{"compound": "MoCoP", "space_group": "P6̄2m, #189", "method": "r²SCAN", "average volume per atom [A^3/atom]": 12}
{"compound": "CsScI₃", "space_group": "P6₃/mmc, #194", "method": "r2SCAN+rVV10", "calculated lowest direct bandgap [eV]": 0.39}
{"compound": "LuSc2N3", "space_group": "Immm", "system": "+2.4% uniaxial strain along [001]", "method": "r²SCAN", "lowest Γ-point phonon frequency excluding acoustic modes (imaginary reported as negative) [cm^-1]": 165.4}
{"compound": "γ-LiFeO₂", "space_group": "I4₁/amd, #141", "experimental value": "ordered moment 4.5 μB (tetragonal, for Fe, 77 K)", "method": "HSE06", "largest atom-resolved magnetic moment [μB]": 4.00, "μ_0M_s [T]": 0.00, "lowest energy among non-FM spin configurations, referenced to FM [meV per magnetic atom]": -153}
{"compound": "CaCN₂", "space_group": "R3̄m, #166", "system": "(0001) in-plane biaxial strain of +1.5%, no out-of-plane cell relaxation", "method": "PBEsol", "lowest Γ-point phonon frequency excluding acoustic modes (imaginary reported as negative) [cm^-1]": 235.7}
{"compound": "fluorite CdF2", "space_group": "Fm-3m", "system": "+0.8% biaxial strain in the (001) plane", "experimental value": "unstrained CdF2 (Fm-3m): volume 13.03 Å³/atom (diffraction)", "method": "r²SCAN", "average volume per atom [A^3/atom]": 13}
{"compound": "Ga2Al3Sb5", "space_group": "Imm2", "method": "HSEsol", "calculated energy band gap [eV]": 1.4}
{"compound": "K₂PtI₅", "space_group": "P4/m, #83", "method": "HSE06", "calculated lowest direct bandgap [eV]": 0.64}
{"compound": "SrZnSi₂N₄", "space_group": "P6̄2c, #190", "method": "the RPA on formation and cohesion (on PBEsol's orbitals)", "random-phase-approximation (RPA) formation energy [eV per atom]": -1.06, "RPA atomization energy per atom [eV per atom]": 4.87}
{"compound": "InGaSbP₃", "space_group": "P3m1, #156", "method": "LDA", "calculated energy band gap [eV]": 0.0}
{"compound": "Hf2Ni", "space_group": "Fddd", "method": "PBE", "K0 [GPa]": 133}
{"compound": "SnSi5", "space_group": "I-4m2", "method": "PBEsol", "K0 [GPa]": 82}